LaTa₂Fe₃ intermetallic (P4/mmm, No. 123); r2SCAN; computed band-gap energy: 0.00 eV
NiSc₂GeO₆ (R3, No. 146); r²SCAN+U; computed band-gap energy: 4.15 eV
AgCu₂PS₄ (Pmn2₁, No. 31), +1.6% biaxial strain in the (001) plane; GLLB-SC; computed band-gap energy: 2.46 eV
BaMgO2 (P4/nmm); PBE0-1/3; computed band-gap energy: 5.69 eV
ordered Mg₀.₅Hg₀.₅Te (P3m1, No. 156), on the lattice of CdHgTe2; B1WC; computed band-gap energy: 1.06 eV
(010) aluminium niobate surface (C2/c, No. 15), 15.1 Å film; r2SCAN; computed band-gap energy: 3.08 eV
Ba₂RhPdSn₄ intermetallic (Amm2, No. 38), at 1.5 GPa; r2SCAN; computed band-gap energy: 0.00 eV
(110) ordered MgSe₀.₅Te₀.₅ surface (P4/mmm, No. 123), 17.1 Å film; HSE06; computed band-gap energy: 1.73 eV
SnGeSi4 (P3m1), at 4 GPa; PBE0-1/3; computed band-gap energy: 1.63 eV
KHgCl₃ (potassium mercury chloride) (C2/m, No. 12); HSE06; computed band-gap energy: 3.96 eV
brannerite-type ZnV2O6 (C2/m); HSE06; computed band-gap energy: 3.82 eV; vs lab value: band gap 2.09 eV (powder, diffuse reflectance)
Al₂SiSe (I-42d, No. 122), on the lattice of Al2SiTe; DD-RSH-CAM; computed band-gap energy: 1.80 eV
Ca₂CuWO₆ (calcium copper tungsten oxide) (P-1, No. 2); r²SCANh; computed band-gap energy: 2.75 eV
CrVO4-type indium vanadate; AM05; computed band-gap energy: 3.15 eV
EuFeTeO₆ (P-31c, No. 163); HSE06; computed band-gap energy: 2.46 eV
nickel orthotellurate (R3, No. 146), on the r2SCAN+U structure; PBE0; computed band-gap energy: 4.11 eV; vs lab value: band gap 2.6 eV (single crystal, optical transmittance)
CaRu2As2 (I4/mmm); r2SCAN; computed band-gap energy: 0.00 eV
K₃Cu₂InF₉ (potassium copper indium fluoride) (C2/m, No. 12); HSE06; computed band-gap energy: 0.00 eV
Cd3Be2S5 (Imm2), on the lattice of Cd3Be2Se5; HSE06; computed band-gap energy: 2.45 eV
YbPd₃B (ytterbium palladium boride) (Pm-3m, No. 221); HISS; computed band-gap energy: 0.00 eV
Rb₂NaMgF₆ (rubidium sodium magnesium fluoride) (Fm-3m, No. 225); r2SCAN; computed band-gap energy: 0.00 eV
Ga2Al2AsSb3 (Cm), on the lattice of Ga2Al2PSb3; PBEsol; computed band-gap energy: 0.49 eV
Ca3RhIn3Ge2 (P-62m), (10-10) surface, 6.3 Å film; WC; computed band-gap energy: 0.00 eV
Hf3Au2CuAl3 (P-62m); HSE06; computed band-gap energy: 0.00 eV
Ti₂NbSn intermetallic (Cmcm, No. 63); HSE06; computed band-gap energy: 0.00 eV
Zr4Ag (C2/m); r2SCAN; computed band-gap energy: 0.00 eV
RbCu₂I₃ (rubidium copper iodide) (Pnma, No. 62); r²SCAN+rVV10; computed band-gap energy: 2.67 eV
In₄Br₇ (indium bromide) (C2/c, No. 15); HSE06; computed band-gap energy: 2.83 eV
gold monoselenide (C2/m, No. 12); HSE06; computed band-gap energy: 0.98 eV; vs lab value: band gap 0.6 eV (α, bulk)
TlCoGaF6 (C2); HSE06; computed band-gap energy: 5.12 eV
Fr₂WBr₆ (francium tungsten bromide) (Fm-3m, No. 225); HSE06; computed band-gap energy: 1.30 eV
Li₄PtIrO₆ (lithium platinum iridium oxide) (C2, No. 5); HSE06; computed band-gap energy: 1.78 eV